Q: What does PBE0 give for w-BN in P63mc?
A: The theoretical VBM–CBM gap is 7.29 eV.
In experiments on BN (phase not stated), the band gap is 6.4 eV (300 K, indirect).

Task: estimate the r2SCAN+U result for BiMnO3 in C2/c.
Answer: maximum magnetic moment on an individual atom 3.42 Bohr magnetons and saturation magnetization 0.75 T
As measured, BiMnO3 (C2/c) has a saturation moment per atom of 0.72 μB (monoclinic distorted perovskite, ceramic, 5 K, magnetometry). As measured, BiMnO3 (monoclinic perovskite, C2) has an ordered moment of 3.2 μB (for Mn, 20 K, neutron powder diffraction).

Q: What does PBE+D3(BJ) give for a two-dimensional crystal of niobium diselenide (NbSe2) in No. 194 (3 layers)?
A: The cleavage energy is 0.66 J/m^2.

Task: estimate the DFT-r2SCAN result for RbAu3 in No. 189.
Answer: net spin moment 0.00 μB per atom

Task: estimate the DFT-PBEsol result for cubic magnesium silicide.
Answer: longitudinal acoustic velocity (polycrystalline average) 7.669 km/s, polycrystalline transverse sound velocity 4.819 km/s and θD from the mean sound velocity 571.8 K
In the lab, Mg2Si (Fm-3m) shows a Debye temperature of 398 K.

Q: What does DFT-PBE give for SmRu5 in No. 191?
A: The formation energy is 0.17 eV atom⁻¹.

Q: What does DFT-r2SCAN give for HfPd3 in No. 221?
A: The formation energy is -0.86 eV atom⁻¹.
Experimentally, HfPd3 (P63/mmc) has a formation enthalpy of -354 kJ/mol.

Task: estimate the r2SCAN+rVV10 result for BiScSe2 in No. 166.
Answer: formation energy -1.23 eV atom⁻¹

Task: estimate the DFT-r2SCAN result for SiN in Pbca.
Answer: V/N 11.8 Å³ per atom

Task: estimate the DFT-r2SCAN result for LuMnB4 in No. 65.
Answer: G 205.5 GPa and Young modulus 463 GPa

Q: What does HSEsol give for CsBa2Br5 in P21/c?
A: The theoretical lowest direct bandgap is 5.60 eV, the D_calc is 4.57 g/cm3 and the energy relative to competing phases is -12 meV/atom.
Experimentally, CsBa2Br5 (P21/c) has a density of 4.48 g/cm³ (single crystal, Eu-doped).

Task: estimate the DFT-PBE result for ZrCo3Ni2 in No. 191.
Answer: formation energy -0.20 eV atom⁻¹

Task: estimate the DFT-PBE result for CaIn2As2 in P63/mmc.
Answer: V/N 27.6 Å³ per atom

Q: What does DFT-r2SCAN give for magnesium cyanamide (MgCN2) in No. 166 (remark: without LO-TO splitting)?
A: The highest optical phonon frequency at Γ is 2140 cm-1.

Task: estimate the HSE06 with spin-orbit coupling result for Ag4PbSI4 in No. 186.
Answer: difference between the minimum direct gap and the fundamental gap (HSE06+SOC) 0.00 eV and HSE06 VBM valley splitting 0.000 meV

Task: estimate the at 0 K, r2SCAN result for lithium orthoniobate (Li3NbO4) in No. 5.
Answer: largest clamped electro-optic coefficient 75.21 pm/V, maximum clamped electro-optic figure of merit n³r 684.2 pm/V and maximum ratio of clamped n³r to the dielectric constant in the field direction 6.76 pm/V

Q: What does DFT-r2SCAN give for LaAgSe2 in No. 113?
A: The D_calc is 6.00 g/cm3, the energy relative to competing phases is 31 meV/atom and the E_coh per atom is 4.47 eV atom⁻¹.

Q: What does r2SCAN+rVV10 give for W2O3Cl4 in No. 12?
A: The net spin moment is 0.00 μB per atom.

Q: What does DFT-r2SCAN give for Na2TiO3 in No. 14?
A: The formation energy is -2.65 eV atom⁻¹.
Measurements on Na2TiO3 (A) find a formation enthalpy of -1576.1 kJ/mol (298 K).

Task: estimate the WC result for AuGa2 in No. 225 (+1.2% uniaxial strain along [001]).
Answer: V/N 19.1 Å³ per atom
Experiment gives unstrained AuGa2 (Fm-3m) a volume of 18.57 Å³/atom (diffraction).

Q: What does r2SCAN+D4 give for bismuth bromide (BiBr3) in No. 62?
A: The lattice energy is 107.7 kJ mol⁻¹.

Q: What does r2SCAN+rVV10 give for YH2Br in No. 11?
A: The V/N is 15.6 Å³ per atom.

Q: What does DFT-r2SCAN give for WMoC2 in No. 44?
A: The net spin moment is 0.00 μB per atom.

Task: estimate the r2SCAN+rVV10, averaged at 300 K result for alpha-magnesium bismuthide in No. 164.
Answer: avg. mh* 0.20 mₑ